Task: estimate the r2SCAN result for a (101̄1)-oriented rhombohedral Fe₃V₂Ge₂ surface (space group #160) (top layer Ge, then Fe, V, Fe, Ge and Fe, from the bulk band edges).
Answer: surface ionization energy 4.71 eV

Q: What does r2SCAN give for orthorhombic Cu₃FeHf₄ (space group #47)?
A: The magnetisation is 0.070 T and the spin polarisation at Fermi level is 32 %.

Task: estimate the r2SCAN result for Au5InSb (space group P4/mmm).
Answer: elastic constant (C11) 119 GPa, elastic constant (C12) 99.3 GPa, elastic constant (C13) 98.6 GPa, elastic constant (C33) 130 GPa, elastic constant (C44) 19.4 GPa and elastic constant (C66) 21.1 GPa

Q: What does OFR2 give for monoclinic TaZr₂Te₆ (space group #12) (+4.5% shear strain between [100] and [010])?
A: The calculated band gap is 0.00 eV.

Task: estimate the HSE06 result for tetragonal GaInRb₂Te₄ (space group #121).
Answer: calculated band gap 1.68 eV

Task: estimate the r2SCAN+rVV10 result for rhombohedral PbBa₂SbO₆ (space group #148).
Answer: density 7.58 g/cm³, energy above competing phases -11 meV/atom, cohesive energy 4.99 eV/atom and states at Fermi level 0.11 per eV per atom

Q: What does HSE06 give for tetragonal InRuSc₂ (space group #123) (at 1 GPa)?
A: The lowest optical phonon at the zone centre (negative if imaginary) is 119.6 cm⁻¹.

Task: estimate the r2SCAN result for a (1 1 0)-oriented Cr3Si-type AlNb₃ surface (top layer Al, then Nb and, on the other side, top layer Nb, then Nb and Nb).
Answer: mean surface energy 2.30 J/m² and mean tensile surface stress averaged over directions 2.3 N/m

Q: What does PBEsol give for Co4AlIn2Ge (space group Pmmm)?
A: The bulk modulus is 163 GPa.

Q: What does PBEsol give for Ag2HSeI (space group P21/m)?
A: The transverse speed of sound in a polycrystal is 1.150 km/s and the elastic Debye temperature is 133.9 K.

Task: estimate the HSE06 result for infinite-layer SrCuO2 (space group P4/mmm).
Answer: calculated least direct gap 2.71 eV
Experimentally, SrCuO2 (Cmcm) has a band gap of 1.42 eV (single crystal, 300 K, polarized absorption).

Task: estimate the r2SCAN result for orthorhombic IrScSb (space group #62).
Answer: electrons per atom (filled shells, Sb 5p) 3.6 and band centre from the Fermi level (filled shells, Sb 5p) -4.33 eV